Within DFT-r2SCAN, tetragonal YAg2Ga2 (space group I4/mmm) is found to have an energy above the convex hull of 67 meV per atom, a cohesive energy per atom of 3.50 eV atom⁻¹, a DOS at the Fermi level of 0.45 per eV per atom, a bare linear specific-heat coefficient γb of 5.35 mJ/(mol K²) and a density of 7.54 g/cc.
Within PBEsol+DMFT, trigonal CoNiV2Sb4 (space group P-3m1) (+1.5% biaxial strain parallel to (0001), zero out-of-plane strain) is found to have a coefficient of the T-linear term in the electronic heat capacity of 27.072 mJ/(mol K²).
rhombohedral PbMgF6 (space group R-3) was studied in DFT-r2SCAN, where its molar heat capacity at constant volume at 50 K equals 36.8 J/(mol K), its molar heat capacity at constant volume at 100 K equals 85.6 J/(mol K), its molar heat capacity at constant volume at 200 K equals 142.4 J/(mol K), its molar heat capacity at constant volume at 298 K equals 168.0 J/(mol K), its molar heat capacity at constant volume at 600 K equals 190.4 J/(mol K) and its molar heat capacity at constant volume at 1000 K equals 196.0 J/(mol K).
tetragonal UPS (space group P4/nmm) was studied in DFT-r2SCAN, where its energy above the convex hull equals 21 meV per atom, its cohesive energy per atom equals 5.41 eV atom⁻¹, its DOS at the Fermi level equals 0.46 per eV per atom, its bare linear specific-heat coefficient γb equals 3.24 mJ/(mol K²), its density equals 8.33 g/cc and its DFT+SOC formation energy equals -1.473 eV atom⁻¹. As measured, it has a Sommerfeld coefficient of 23.01 mJ/(mol K²) (at low temperatures, from the heat capacity, on a single crystal).
cubic TiGa3N4 (space group Pm-3m) was studied in DFT-PBEsol, where its mean linear expansion coefficient α at room temperature equals 11.60 ppm/°C, its mode-averaged Grüneisen parameter at room temperature equals 2.234, its Cp (300 K) equals 166.56 J/(mol K) and its entropy (298.15 K) equals 161.44 J/(mol K).
monoclinic Li3O2 (space group C2/m) was studied in PET-MAD, harmonic, at constant volume, on a structure that the potential relaxed and DFT didn't, where its lattice specific heat Cv at 298 K (harmonic phonons, ML potential) equals 86.5 J/(mol K).
monoclinic Co5Ir (space group C2/m) was studied in DFT-r2SCAN, where its cohesive energy per atom equals 5.11 eV atom⁻¹, its DOS at the Fermi level equals 0.72 per eV per atom, its bare linear specific-heat coefficient γb equals 10.14 mJ/(mol K²), its density equals 11.57 g/cc and its DFT+SOC formation energy equals 0.017 eV atom⁻¹.
monoclinic Ta2O5 (space group C2/m) was studied in DFT-r2SCAN, where its molar heat capacity at constant volume at 50 K equals 21.0 J/(mol K), its molar heat capacity at constant volume at 100 K equals 58.8 J/(mol K), its molar heat capacity at constant volume at 200 K equals 107.1 J/(mol K), its molar heat capacity at constant volume at 298 K equals 132.3 J/(mol K), its molar heat capacity at constant volume at 600 K equals 160.3 J/(mol K) and its molar heat capacity at constant volume at 1000 K equals 168.7 J/(mol K). When Ta2O5 (phase not stated) is measured, the heat capacity is 135.1 J/(mol K) (298 K).
Within DFT-r2SCAN, cubic ScCo5 (space group F-43m) is found to have an energy above the convex hull of 46 meV per atom, a cohesive energy per atom of 4.70 eV atom⁻¹, a DOS at the Fermi level of 0.87 per eV per atom, a bare linear specific-heat coefficient γb of 12.24 mJ/(mol K²) and a density of 7.50 g/cc.
Within DFT-PBEsol, orthorhombic InGa3Al2P6 (space group Pmm2) is found to have a minimum optical phonon frequency ω_min at the Γ point (imaginary modes negative) of 64.27 cm⁻¹, a mean linear expansion coefficient α at room temperature of 3.912 ppm/°C, a mode-averaged Grüneisen parameter at room temperature of 0.564, a Cp (300 K) of 259.4 J/(mol K) and an entropy (298.15 K) of 312.1 J/(mol K).
Zr4AuN2 (space group Cmcm) was studied in DFT-r2SCAN, where its energy above the convex hull equals 31 meV per atom, its cohesive energy per atom equals 6.46 eV atom⁻¹, its DOS at the Fermi level equals 0.41 per eV per atom, its bare linear specific-heat coefficient γb equals 6.79 mJ/(mol K²), its density equals 8.72 g/cc and its DFT+SOC formation energy equals -1.366 eV atom⁻¹.
Within DFT-r2SCAN, cubic HfGa12 (space group Im-3) is found to have an energy above the convex hull of 101 meV per atom, a cohesive energy per atom of 3.14 eV atom⁻¹, a DOS at the Fermi level of 0.50 per eV per atom, a bare linear specific-heat coefficient γb of 15.3 mJ/(mol K²), a density of 7.31 g/cc and a DFT+SOC formation energy of -0.026 eV atom⁻¹.
Within DFT-r2SCAN, orthorhombic Ag5Ga4 (space group Immm) is found to have an energy above the convex hull of 59 meV per atom, a cohesive energy per atom of 2.81 eV atom⁻¹, a DOS at the Fermi level of 0.30 per eV per atom, a bare linear specific-heat coefficient γb of 6.48 mJ/(mol K²) and a density of 8.87 g/cc.
A15 Nb3Sb was studied in DFT-PBEsol, where its minimum optical phonon frequency ω_min at the Γ point (imaginary modes negative) equals 113.7 cm⁻¹, its mean linear expansion coefficient α at room temperature equals 6.892 ppm/°C, its mode-averaged Grüneisen parameter at room temperature equals 1.764, its Cp (300 K) equals 96.52 J/(mol K) and its entropy (298.15 K) equals 126.44 J/(mol K). In experiments on Nb0.75Sb0.25 (alloy, Pm-3n), the heat capacity is 24.45 J/(mol K) (300 K, heat-pulse calorimetry).
Within r2SCAN+rVV10, tetragonal BaAgTe2Se4 (space group I-42m) is found to have an energy above the convex hull of 53 meV per atom, a cohesive energy per atom of 3.27 eV atom⁻¹, a DOS at the Fermi level of 0.41 per eV per atom, a bare linear specific-heat coefficient γb of 7.68 mJ/(mol K²), a density of 5.99 g/cc and a DFT+SOC formation energy of -0.620 eV atom⁻¹.
tetragonal TiMo5Ga2 (space group P-4m2) was studied in DFT-r2SCAN, where its energy above the convex hull equals 5 meV per atom, its cohesive energy per atom equals 5.06 eV atom⁻¹, its DOS at the Fermi level equals 0.55 per eV per atom, its bare linear specific-heat coefficient γb equals 10.32 mJ/(mol K²) and its density equals 9.14 g/cc.
tetragonal Cu2RhAl3 (space group P4/mmm) was studied in PBEsol+DMFT, where its coefficient of the T-linear term in the electronic heat capacity equals 5.376 mJ/(mol K²).
rhombohedral BaGa2Sb2O7 (space group R32) was studied in DFT-r2SCAN, where its vibrational entropy S_vib at T = 50 K equals 49 J/(mol K), its vibrational entropy S_vib at T = 100 K equals 119 J/(mol K), its vibrational entropy S_vib at T = 200 K equals 232 J/(mol K), its vibrational entropy S_vib at T = 298 K equals 318 J/(mol K), its vibrational entropy S_vib at T = 600 K equals 499 J/(mol K) and its vibrational entropy S_vib at T = 1000 K equals 646 J/(mol K).
Within DFT-r2SCAN, NaCdVO4 (space group Cmcm) is found to have a vibrational entropy S_vib at T = 50 K of 14.7 J/(mol K), a vibrational entropy S_vib at T = 100 K of 49.7 J/(mol K), a vibrational entropy S_vib at T = 200 K of 114.1 J/(mol K), a vibrational entropy S_vib at T = 298 K of 164.5 J/(mol K), a vibrational entropy S_vib at T = 600 K of 269.5 J/(mol K) and a vibrational entropy S_vib at T = 1000 K of 354.2 J/(mol K).
orthorhombic Cr3SiB4 (space group Pmmm) was studied in DFT-r2SCAN, where its energy above the convex hull equals 36 meV per atom, its cohesive energy per atom equals 5.30 eV atom⁻¹, its DOS at the Fermi level equals 0.31 per eV per atom, its bare linear specific-heat coefficient γb equals 5.84 mJ/(mol K²) and its density equals 5.65 g/cc.
hexagonal BaZnSi (space group P63/mmc) was studied in DFT-r2SCAN, where its energy above the convex hull equals 0.0 meV per atom, its cohesive energy per atom equals 3.19 eV atom⁻¹, its DOS at the Fermi level equals 0.22 per eV per atom, its bare linear specific-heat coefficient γb equals 1.53 mJ/(mol K²) and its density equals 4.75 g/cc.
Sr7CaRh2O12 (space group R32) was studied in DFT-r2SCAN, where its molar heat capacity at constant volume at 50 K equals 81 J/(mol K), its molar heat capacity at constant volume at 100 K equals 220 J/(mol K), its molar heat capacity at constant volume at 200 K equals 389 J/(mol K), its molar heat capacity at constant volume at 298 K equals 462 J/(mol K), its molar heat capacity at constant volume at 600 K equals 524 J/(mol K) and its molar heat capacity at constant volume at 1000 K equals 539 J/(mol K).
monoclinic Sm4Pd4Si3 (space group C2/c) was studied in DFT-r2SCAN, where its DOS at the Fermi level equals 0.50 per eV per atom, its bare linear specific-heat coefficient γb equals 13.1 mJ/(mol K²) and its density equals 8.36 g/cc.
Within DFT-PBEsol, cubic ordered Mg0.25Cd0.75 (space group Pm-3m) is found to have a minimum optical phonon frequency ω_min at the Γ point (imaginary modes negative) of 72.72 cm⁻¹, a mean linear expansion coefficient α at room temperature of 26.44 ppm/°C, a mode-averaged Grüneisen parameter at room temperature of 2.283, a Cp (300 K) of 25.93 J/(mol K) and an entropy (298.15 K) of 45.70 J/(mol K). In experiments on MgCd3 (P63/mmc), the heat capacity is 28.24 cal/(mol K) (298 K).